Computed values

Hf2SiP3 (P-4m2) by DFT (r2SCAN) => density of states at the Fermi level 0.25 per eV per atom
trigonal Cd₃MgS₃Te (P3m1, trigonal) by DFT (r2SCAN) => enthalpy of formation -0.93 eV per atom
tetragonal Mg₅AgZn₄ intermetallic (P4/mmm, tetragonal) by DFT (r2SCAN) => imaginary part of the interband dielectric function at 0.5 eV 102, imaginary part of the interband dielectric function at 0.75 eV 87, imaginary part of the interband dielectric function at 1 eV 75, imaginary part of the interband dielectric function at 1.25 eV 38, imaginary part of the interband dielectric function at 1.5 eV 26, imaginary part of the interband dielectric function at 2 eV 9.5
trigonal sodium barium tantalum oxide NaBa₂Ta₃O₉ (P3̄m1, trigonal), neutral point defect V_Ta (site 1 of 2), 30 atoms/cell by rev-vdW-DF2 => average DOS within approximately ±0.4 eV of the Fermi level 0.436 states/eV per atom
orthorhombic V₆Mn₅Ni intermetallic (Immm, orthorhombic) by DFT (r2SCAN) => density of states at the Fermi level 0.63 per eV per atom
Sr3LaCo4O12 (Pm) by r2SCAN+U => effective mass of holes in the a direction 3.0 m₀, effective hole mass parallel to b 4.3 m₀
orthorhombic Mg₁₄VZn intermetallic (Amm2, orthorhombic) by DFT (r2SCAN) => shortest Mg–Zn bond length 2.97 Å, shortest Mg–V bond length 2.98 Å, minimum Mg–Mg interatomic distance 3.04 Å
tetragonal lanthanum oxyfluoride (001)/hexagonal tungsten disulfide (0001), coincidence cell 2 by r2SCAN+rVV10 with HSE06 band edges => valence band step from WS₂ to LaOF -1.05 eV, conduction band step from WS₂ to LaOF 3.84 eV
tetragonal Sc₂Ni₂In intermetallic (P4/mbm, tetragonal), (201)-oriented surface, top layer Ni, then Sc by DFT (r2SCAN) => WF 3.80 eV
tetragonal Zr₃Au intermetallic (P4/mmm, tetragonal) by DFT (PBEsol) => cell volume per atom 20.8 Å3/atom [experiment: Zr3Au (Pm-3n): volume = 20.64 Å³/atom (diffraction)]
trigonal NiO₆RuSb (P3̄1c, trigonal), calculated at 300 K by r2SCAN+U => cubic anharmonic force as a percentage of the harmonic force at classical thermal displacements 13, percent 4-phonon contribution to τ⁻¹ of heat-carrying phonons 5, percentage contribution of tunneling to thermal conductivity 3
tetragonal magnesium mercury zinc sulfide Mg₂HgZnS₄ (I4̄2m, tetragonal), hole carriers by r2SCAN+SOC => Seebeck coefficient S at room temperature and doping concentration 1e+18 cm⁻³ 617 μV K⁻¹, Seebeck coefficient S at room temperature and doping concentration 1e+19 cm⁻³ 421 μV K⁻¹, Seebeck coefficient S at room temperature and doping concentration 1e+20 cm⁻³ 236 μV K⁻¹, Seebeck coefficient S at room temperature and doping concentration 1e+21 cm⁻³ 96 μV K⁻¹
NiAs-type MgSe (P6₃/mmc, hexagonal), negative charge carriers (e⁻) by HSE06+SOC => maximum power factor per unit relaxation time (PF/τ) at room temperature 15 ×10¹⁰ W/(m K² s), maximum power factor per unit relaxation time (PF/τ) at 600 K 50 ×10¹⁰ W/(m K² s), maximum power factor per unit relaxation time (PF/τ) at 900 K 93 ×10¹⁰ W/(m K² s)
cubic Ni₂HfGa intermetallic (Fm3̄m, cubic) by PBEsol+SOC => ω_p 4.2 eV, rms Fermi velocity 0.36 ×10⁶ m/s, Allen–Dynes logarithmically averaged phonon energy 8.6 meV, ħω̄_2 12 meV, Eliashberg function moment 2∫ω α²F(ω) dω 130 meV², phonon energy at 50% of the integrated e-ph coupling strength λ 7.6 meV
tetragonal Cu₂HfIn₂Pd₂Zr (P4̄m2, tetragonal) by DFT (r2SCAN) => unsigned quadrupole coupling constant (QCC) of Zr 0.695 MHz, highest ν_NQR(Zr) 0.209 MHz, electric field gradient V_zz at Pd 0.58 ×10²¹ V/m², EFG asymmetry (Pd) 0.91, unsigned quadrupole coupling constant (QCC) of Pd 9.21 MHz, highest ν_NQR(Pd) 2.47 MHz
monoclinic strontium lutetium tungsten oxide Sr₂LuWO₆ (C2/m, monoclinic) by r2SCAN+U => conduction-band effective mass 0.98 m₀
hexagonal La₃NiIr₂Sn₃ intermetallic (P6̄2m, hexagonal) by DFT (r2SCAN) => maximum ρλ over the transport axes 36.6 ×10⁻¹⁶ Ω m²
Zr3Au3Cu2 (P-62m) by DFT (r2SCAN) => min. optical phonon freq. at Γ (imag. as negative) 73.32 cm⁻¹
non-crystalline ZrSiO₄, point defect H_O by hybrid DFT (HSE06) (remark: this method failed its lab check; a learned potential made the glass) => site-to-site spread (1σ) of the (0/-1) transition level above the valence band maximum 0.34 eV
monoclinic CuKO₆P₂ (C2/c, monoclinic) by DFT (r2SCAN) => enthalpy of formation -2.06 eV per atom
orthorhombic rubidium calcium hafnium oxide Rb₂CaHfO₄ (Pbcm, orthorhombic) by r2SCAN+rVV10 => enthalpy of formation -2.90 eV per atom
monoclinic O₂S₃Sb₂Sr₂ (C2/m, monoclinic) by BEEF-vdW => min. optical phonon freq. at Γ (imag. as negative) -80.39 cm⁻¹
orthorhombic strontium tin sulfide Sr₂SnS₃ (Immm, orthorhombic) by r2SCAN+rVV10 => bulk modulus B_0 56 GPa
KNaCuSi4O10 (P-1) by DFT (r2SCAN) => effective density of states at the valence band edge at room temperature 5.2e+20 cm⁻³, energy separation to the next valence band of the same spin 0.00 eV, energy offset to the valence-band maximum of the other spin channel 0.23 eV
monoclinic palladium indium tin selenide PdIn₃₁Sn₁₆Se₁₆ (P2, monoclinic) by r2SCAN+rVV10 => total magnetic moment per atom 0.00 μB/atom
tetragonal Ca₂RhPd₃Ga₄ intermetallic (P4̄m2, tetragonal) by DFT (r2SCAN) => 3d-projected local density of states at the Fermi level per eV per calcium atom 0.31, 4d-projected local density of states at the Fermi level per eV per rhodium atom 0.29, 4d-projected local density of states at the Fermi level per eV per palladium atom 0.17, 4s-projected local density of states at the Fermi level per eV per gallium atom 0.058, 4p-projected local density of states at the Fermi level per eV per gallium atom 0.46
tetragonal zinc ruthenium oxide ZnRu₂O₆ (P4₂/mnm, tetragonal) by DFT (r2SCAN) => total magnetic moment per atom 0.00 μB/atom
orthorhombic LiSc₆Ir₅ intermetallic (Immm, orthorhombic) by DFT (r2SCAN) => density ρ 10.21 g cm⁻³, E_hull (compound itself excluded from the hull) 13 meV/atom, cohesive energy 6.10 eV per atom, DOS(E_F) 0.37 per eV per atom
tetragonal AsCu₃S₄ (I4̄2m, tetragonal) by MACE-MPA-0 (machine-learned potential) (remark: without LO-TO splitting) => maximum zone-center phonon frequency (no LO-TO splitting) 288 cm⁻¹
monoclinic potassium indium gallium bromide K₂In₃GaBr₆ (C2/m, monoclinic) by r2SCAN+rVV10 shifted to the HSE06 gap => calculated E_onset − E_g 0.03 eV, optical absorption edge at 10 μm⁻¹ (direct transitions only) 3.43 eV, α_direct at λ = 589 nm 0.00 per μm, ideal PCE at 0.5 μm absorber thickness (direct transitions only) 9.4 %
tetragonal La₂PdGa₁₀ intermetallic (I4/mmm, tetragonal), (101)-oriented surface, top layer Ga, then Ga, Ga, Ga and La by DFT (r2SCAN) => perpendicular relaxation of the outermost gallium atoms away from the slab's central plane -0.09 Å
orthorhombic Pt₅Zn₄Ga intermetallic (Pmmm, orthorhombic), (011)-oriented surface by DFT (r2SCAN) => surface energy γ 1.30 J m⁻²